Calculated properties

HfAu2Zn [Fm-3m] / r2SCAN meta-GGA / K0: 154 GPa
Y2PdMn3Ga4 [P-4m2] / DFT (PBEsol) / K0: 96 GPa
Sc4Ir2Au [R-3m] / DFT (PBEsol) / K0: 129 GPa
Mg15Hf48FeN16 [Fmm2] / DFT (PBEsol) / K0: 121 GPa
Ni5SiBi [P4/mmm] / r2SCAN meta-GGA / K0: 170 GPa
weberite Ca2Sb2O7 / r2SCAN meta-GGA / K0: 156 GPa [observed: bulk modulus 154.6 GPa (295 K, high-pressure X-ray diffraction to 9.23 GPa)]
natroxalate (Na2C2O4) / r2SCAN+rVV10 / K0: 47 GPa
Mg6IrBi2 [P-62m] / r2SCAN meta-GGA / K0: 49 GPa
Li8Cr3Si6F6 [I4/mmm] / r2SCAN meta-GGA / K0: 94 GPa
Er2Ni2In [Cmmm] / r2SCAN meta-GGA / K0: 89 GPa
Nd2WO6 [P212121] / r2SCAN meta-GGA / K0: 133 GPa
RbTlSiS3 [C2/m] / r2SCAN+rVV10 / K0: 21 GPa
YMg2Ru [Cmcm] / r2SCAN meta-GGA / K0: 69 GPa
Cs2LiAl3F12 [R-3m] / r2SCAN meta-GGA / K0: 58 GPa
TlTcF6 [R-3m] / r2SCAN meta-GGA / K0: 20 GPa
MgCd2HgS4 [I-42m] / DFT (PBEsol) / K0: 60 GPa